Computed values

At the DFT-r2SCAN level, BaBiO₆SnSr [F4̄3m, cubic] shows a length of lattice vector a of 8.467 Å, a mass density of 7.098 g/cm^3 and an average nearest-neighbor distance of 2.254 Å.
At the DFT-r2SCAN level, Mg₅P₄Sr [P3̄m1, trigonal] shows a length of lattice vector a of 4.216 Å, a lattice parameter c of 13.78 Å, a mass density of 2.606 g/cm^3 and an average nearest-neighbor distance of 2.641 Å.
At the DFT-HSE06 level, 36H-CSi shows a length of lattice vector a of 3.074 Å, a lattice parameter c of 90.47 Å, a mass density of 3.238 g/cm^3, an average nearest-neighbor distance of 1.882 Å, a shortest C–neighbor distance in the first coordination shell of 1.881 Å and a largest C–ligand distance in the first coordination shell of 1.890 Å. In experiments on it, a = 3.078, c = 90.65 Å (diffraction). In experiments on CSi (α (6H), P63mc), the density is 3.2 g/cm³.
At the DFT-r2SCAN level, BeSe₂Zn [P3m1, trigonal] (-3% uniaxial strain along [0001]) shows a length of lattice vector a of 3.846 Å, a lattice parameter c of 6.134 Å, a mass density of 4.910 g/cm^3, an average nearest-neighbor distance of 2.275 Å, a shortest Se–neighbor distance in the first coordination shell of 2.197 Å and a largest Se–ligand distance in the first coordination shell of 2.400 Å.
At the DFT-PBEsol level, CrPdPtRh [P4mm, tetragonal] shows a length of lattice vector a of 2.681 Å and a lattice parameter c of 7.606 Å.
At the DFT-PBEsol level, Ni_Pd in B2 MnPd [Pm3̄m, cubic] (1 in 16) shows a length of lattice vector a of 3.040 Å, an average of the 8 shortest interatomic distances from the doping site of 2.559 Å and a volumetric strain based on volume per atom of -1.048 %.
At the DFT-r2SCAN level, Cu₅Ge [C2/m, monoclinic] shows a length of lattice vector a of 8.064 Å, a unit-cell parameter b of 3.667 Å, a lattice parameter c of 5.146 Å, a mass density of 8.982 g/cm^3, an average nearest-neighbor distance of 2.523 Å and a conventional unit cell angle β of 108.5 °.
According to DFT-r2SCAN, Rb_Ba in BaGa₂Ni₃ [P1̄, triclinic] (1 in 4) has a length of lattice vector a of 4.200 Å, a unit-cell parameter b of 7.768 Å, an average of the 16 shortest interatomic distances from the doping site of 3.643 Å and a volumetric strain based on volume per atom of 1.301 %.
According to DFT-r2SCAN, AlPt₂ [Pnma, orthorhombic] (-2.4% biaxial strain in the (010) plane) has a length of lattice vector a of 5.284 Å, a unit-cell parameter b of 4.185 Å, a lattice parameter c of 7.751 Å, a mass density of 16.17 g/cm^3, an average nearest-neighbor distance of 2.532 Å and a shortest Al–neighbor distance in the first coordination shell of 2.528 Å.
At the DFT-r2SCAN level, Al₄PtRh₂ [R3̄m, rhombohedral] shows a length of lattice vector a of 4.202 Å, a lattice parameter c of 20.30 Å, a mass density of 8.165 g/cm^3, an average nearest-neighbor distance of 2.513 Å and an average distance between Al and its 11 nearest neighbours of 2.741 Å.
At the DFT-r2SCAN level, rock-salt MgSe [Fm-3m] shows a length of lattice vector a of 5.464 Å, a mass density of 4.205 g/cm^3, an average nearest-neighbor distance of 2.732 Å and an average distance between Mg and its 6 nearest neighbours of 2.732 Å. Experiment gives it a = 5.463 Å (powder, X-ray diffraction) and a density of 4.2 g/cm³ (rock salt).
At the DFT-r2SCAN level, Ag₄AlAu₄ [Cm, monoclinic] (-2% biaxial strain in the (001) plane) shows a length of lattice vector a of 11.90 Å, a unit-cell parameter b of 4.063 Å, a lattice parameter c of 8.683 Å, a mass density of 13.55 g/cm^3, an average nearest-neighbor distance of 2.793 Å and a shortest Ag–neighbor distance in the first coordination shell of 2.788 Å.